PET-OMat-S (machine-learned potential) run on w-boron nitride finished: mean atomic volume = 6 Å3/atom; vs experimental value: BN (F-43m): volume 5.91 Å³/atom (diffraction)
DFT-PBEsol run on rhombohedral AgMg in R-3m finished: mean atomic volume = 18 Å3/atom; vs experimental value: AgMg (Pm-3m): volume 16.85 Å³/atom (diffraction)
PET-OMAD-S (machine-learned potential) run on Ti2NbAl5 in P4/mmm finished: mean atomic volume = 16 Å3/atom
r²SCAN+rVV10 run on trigonal Cu4Na2S3 in P-31m finished: mean atomic volume = 18 Å3/atom; vs experimental value: Cu4Na2S3 (C2/m): volume 16.50 Å³/atom (diffraction)
optB88-vdW run on rock-salt strontium selenide in Fm-3m, -3% biaxial strain in the (001) plane finished: mean atomic volume = 29 Å3/atom; vs experimental value: unstrained SrSe (Fm-3m): volume 30.23 Å³/atom (diffraction)
vdW-DF-cx run on tetragonal Bi3TeTh in P4/nmm finished: mean atomic volume = 32 Å3/atom
DFT-PBE run on tetragonal C2HfTa in P4/mmm finished: mean atomic volume = 12 Å3/atom
DFT (r2SCAN) run on orthorhombic B2NbW in Amm2 finished: mean atomic volume = 11 Å3/atom
DFT-PBEsol run on B2 AgCd, at 1.5 GPa finished: mean atomic volume = 18 Å3/atom; vs experimental value: AgCd (Pm-3m) at ambient pressure: volume 18.46 Å³/atom (diffraction)
vdW-DF3-opt2 run on rhombohedral AsCsO3 in R-3 finished: mean atomic volume = 19 Å3/atom
DFT (r2SCAN) run on orthorhombic ScSnY in Pnma finished: mean atomic volume = 27 Å3/atom
DFT (r2SCAN) run on cubic Be8Hf6Ir8Si7 in Fm-3m finished: mean atomic volume = 13 Å3/atom
DFT (r2SCAN) run on orthorhombic PdPt3S4 in Pmmm finished: mean atomic volume = 19 Å3/atom
DFT (r2SCAN) run on SnGeO4 in Immm finished: mean atomic volume = 11 Å3/atom
PW91 run on rhombohedral MgPbSe2 in R-3m finished: mean atomic volume = 25 Å3/atom
r²SCAN+rVV10 run on tetragonal Bi4La2Ni3 in P4mm finished: mean atomic volume = 24 Å3/atom
DFT (r2SCAN) run on monoclinic Ca4GaNaO6 in C2/m finished: mean atomic volume = 13 Å3/atom
DFT-PBE run on cubic niobium carbide finished: mean atomic volume = 11 Å3/atom; vs experimental value: volume 11.16 Å³/atom (diffraction)
r²SCAN+rVV10 run on TlHgBr3 in Pnma finished: mean atomic volume = 31 Å3/atom
DFT-PBE run on D022 tantalum trialuminide finished: mean atomic volume = 16 Å3/atom; vs experimental value: volume 15.75 Å³/atom (293 K, diffraction)
DFT-PBEsol run on sellaite (magnesium fluoride), -1% uniaxial strain along [001] finished: mean atomic volume = 11 Å3/atom; vs experimental value: unstrained MgF2 (P42/mnm): volume 10.73 Å³/atom (diffraction)
DFT (r2SCAN) run on cubic Ge2Nb12SnTe in Fm-3 finished: mean atomic volume = 18 Å3/atom
DFT (r2SCAN) run on tetragonal Au2Mg in I4/mmm finished: mean atomic volume = 18 Å3/atom
PET-MAD-S 1.6 (machine-learned potential) run on WC-type tantalum nitride, at 6 GPa finished: mean atomic volume = 10 Å3/atom; vs experimental value: TaN (P-6m2) at ambient pressure: volume 10.78 Å³/atom (diffraction)